KGdTa2O7 in P4/mmm by r²SCAN => avg. Bader vol. (K) 23.0 Å^3, avg. Bader vol. (Gd) 14.4 Å^3, avg. Bader vol. (Ta) 9.4 Å^3, avg. Bader vol. (O) 15.2 Å^3
Nb3Au2 in I4/mmm by r²SCAN+SOC => average volume per atom 17.6 Å³/atom; vs observed: volume 17.34 Å³/atom (diffraction)
Nb6MnGa2 in P-62m, No. 189 by r²SCAN => CIE 1976 lightness 79, a* coordinate in CIELAB color space 2, CIELAB b* (+ yellow, − blue) 0.00, chroma C* 2
Y4Cu2AuZn in R-3m by r²SCAN => avg. Bader vol. (Y) 16.6 Å^3, avg. Bader vol. (Cu) 24.9 Å^3, avg. Bader vol. (Au) 32.5 Å^3, avg. Bader vol. (Zn) 25.9 Å^3
Au3Bi5Sb in P31m by r²SCAN+rVV10 => avg. Bader vol. (Au) 25.1 Å^3, avg. Bader vol. (Bi) 28.7 Å^3, avg. Bader vol. (Sb) 28.2 Å^3
YSb on a 6H-SiC(0001) substrate by r²SCAN => interface energy 1.75 J/m^2
CaPbI4 in C2/m, No. 12 by r²SCAN+rVV10 => average volume per atom 41.4 Å³/atom
Na2HfWO6 in R-3, No. 148 by HISS+SOC => minimum optical phonon frequency ω_min at the Γ point (imaginary modes negative) 33.64 cm⁻¹